Computed values

We ran DFT-r2SCAN on PtAg2Au (space group C2/m) and found that its average QTAIM atomic volume of Pt is 18.1 Å^3, its average QTAIM atomic volume of Ag is 15.4 Å^3 and its average QTAIM atomic volume of Au is 17.8 Å^3.

We ran r²SCAN + spin-orbit coupling on CB electrons in holmium pentaphosphide (space group P2_1/m) (remark: The undoped crystal's own electrons and holes change the coefficient by 10 μV/K or more up to 10¹⁹ per cm³ at 600 K and up to 10¹⁹ at 900 K, and the second set's often at heavier doping and lower temperature too. Those values hang on the gap, and on giving electrons and holes the same relaxation time. r2SCAN usually makes a gap too narrow. In the DFT code and without spin-orbit coupling, HSE06 gives these bands a gap of 0.67 eV) and found that its thermoelectric power (TEP) at 900 K with doping of 1e+18 per cubic centimetre is -119 μV/K, its thermoelectric power (TEP) at 900 K with doping of 1e+19 per cubic centimetre is -186 μV/K, its thermoelectric power (TEP) at 900 K with doping of 1e+20 per cubic centimetre is -182 μV/K and its thermoelectric power (TEP) at 900 K with doping of 1e+21 per cubic centimetre is -63 μV/K.

We ran PBEsol+DMFT on a (11-20)-oriented WRuB4 surface (space group P-6m2) (7.3 Å thick film) and found that its largest persistent d-electron local moment in the paramagnet is 0.120 μB, its maximum short-time (τ = 0) d-shell moment is 1.538 μB and its quasiparticle mass enhancement is 1.055.

When cupric selenate (space group Pnma) (600 K) is calculated with DFT-r2SCAN, the phonon frequency below which 50% of the heat is carried is 57 cm^-1 and the phonon frequency below which 90% of the heat is carried is 244 cm^-1.

When substitutional Sn on the Se site in CdZn2Se3 (space group Cc) is calculated with r²SCAN+rVV10, against HSE06's band edges, the position of the defect's donor level below E_CBM is 1.06 eV, the acceptor energy level EA measured from the top of the valence band is 1.37 eV, the deepest defect level measured from the nearest band edge is 1.01 eV, the defect emission peak energy is 0.57 eV and the classical barrier for nonradiative carrier capture is 0.17 eV.

When ScPdAgAu (space group I-4m2) is calculated with DFT-r2SCAN, the maximum ρλ over the transport axes is 17.2 ×10⁻¹⁶ Ω m².

We ran r²SCAN with HSE06 band edges on a native Sr interstitial in n = 2 Ruddlesden–Popper Sr3Ti2O7 (remark: further charges may be stable) and found that its (+2/+1) defect level above the top of the valence band is 3.43 eV, its (+2/+1) defect level below the bottom of the conduction band is 0.00 eV, its (+1/0) defect level above the top of the valence band is 3.44 eV and its (+1/0) defect level below the bottom of the conduction band is 0.00 eV.

We ran HSE06 + spin-orbit coupling on the In0.125Al0.875As0.125P0.0625Sb0.8125/In0.3125Al0.3125Ga0.375As0.5Sb0.5 heterojunction (substrate: InAs(001)) and found that its conduction band offset (In0.3125Al0.3125Ga0.375As0.5Sb0.5 relative to In0.125Al0.875As0.125P0.0625Sb0.8125) is -0.570 eV, its valence band offset (In0.125Al0.875As0.125P0.0625Sb0.8125 relative to In0.3125Al0.3125Ga0.375As0.5Sb0.5) is -0.111 eV, its calculated bandgap of In0.125Al0.875As0.125P0.0625Sb0.8125 is 1.46 eV and its calculated bandgap of In0.3125Al0.3125Ga0.375As0.5Sb0.5 is 0.775 eV.

We ran DFT-r2SCAN on Cs2K2IrO4 (space group C2/m) and found that its n-type DOS effective mass is 15 m_0, its effective density of states in the conduction band at 300 K is 1.4e+21 cm⁻³, its spacing of the two lowest conduction bands in the spin channel of the CBM is 0.00 eV, its valence band DOS mass is 17 m_0, its effective valence band density of states (300 K) is 1.8e+21 cm⁻³ and its separation of the two highest valence bands in the VBM spin channel is 0.48 eV.

When dilead trioxide (space group P2_1/c) is calculated with r²SCAN+rVV10, the formation energy per atom is -1.15 eV per atom. Experimentally, it has a formation enthalpy of -491.7 kJ/mol (298 K).

We ran DFT-r2SCAN on CoIrZnGe (space group F-43m) and found that its interband ε2 at 3 eV is 9.7 and its interband ε2 at 5 eV is 8.1.

When La2Pd12Sb7 (space group P-3) is calculated with DFT-r2SCAN, the maximum ρλ over the transport axes is 46.9 ×10⁻¹⁶ Ω m².

We ran DFT-r2SCAN on PdSe2 (space group Pa-3) and found that its volume is 20.2 Å³/atom. Experimentally, PdSe2 (Pbca) has a volume of 21.20 Å³/atom (diffraction).

When Sr2FeScAsO3 (space group P4/nmm) is calculated with DFT-r2SCAN, the hydrostatic pressure coefficient of the energy gap is -17.5 meV/GPa, the calculated band-gap deformation potential dE_g/d ln V is 1.56 eV, the calculated derivative of the smallest direct gap with respect to ln V is 1.91 eV, the volume scaling exponent of the magnetic moment is 0.52 and the bulk modulus is 88.7 GPa.

When RbCO2F (space group P2_1/m) is calculated with DFT-r2SCAN, the formation energy per atom is -1.95 eV per atom.

We ran DFT-r2SCAN on diffusion of interstitial Al in germanium(IV) oxide (space group P3_121) (α-quartz, singly positive) and found that its migration barrier for 3D percolation is 2.60 eV.